First-principles data

## Sr2AlGe3 [Pnma]
r²SCAN results
Drude plasma energy ħΩ_p: 2.12 eV
rms band velocity at the Fermi level: 4.55 ×10⁵ m/s
electrical resistivity times electron MFP: 55.3 ×10⁻¹⁶ Ω m²
minimum plasma frequency: 0.89 eV
maximum plasma frequency: 2.73 eV
product of resistivity and electron mean free path along the most favourable axis: 35.8 ×10⁻¹⁶ Ω m²

## VPt3S4Se4, In substituting for Pt (next to 3 S and 3 Se) in a sheet, 1 in 9
r²SCAN results
lattice constant a: 3.565 Å
b lattice parameter: 12.16 Å
thickness between the outermost atoms: 3.182 Å
mean distance between the dopant and its 6 nearest neighbours: 2.654 Å
relative change in area per atom: 0.266 %

## orthorhombic NiGe(001) with a cubic FeNi3(100) overlayer
r²SCAN+rVV10 results
work of separation W_sep: 3.70 J/m²
shortest film–substrate distance: 2.28 Å
contact potential difference: 0.23 eV

## HfRh6Al5 [Cmmm], (010) surface, 12.6 Å film
r²SCAN results
work function Φ: 5.0 eV

## ScHfIr2 [Immm]
HSE06 results
electronic density of states near the Fermi level (within about 0.4 eV): 0.300 states/eV per atom

## TiSn7O16 [Immm]
HSE06 results
calculated band gap in the presence of spin-orbit coupling: 3.39 eV

## cubic double perovskite Ba2FeMoO6, (110)-plane biaxial strain: -2.4%
PBEsol results
volume per atom: 12 Å³ per atom
experimental value: unstrained Ba2FeMoO6 (Fm-3m): volume 13.13 Å³/atom (diffraction)

## Y8GaTe4Se3 [R-3m]
r²SCAN+rVV10 results
wavelength of the dip in reflectivity: 410 nm
reflectance at the local minimum of the reflection spectrum: 22 %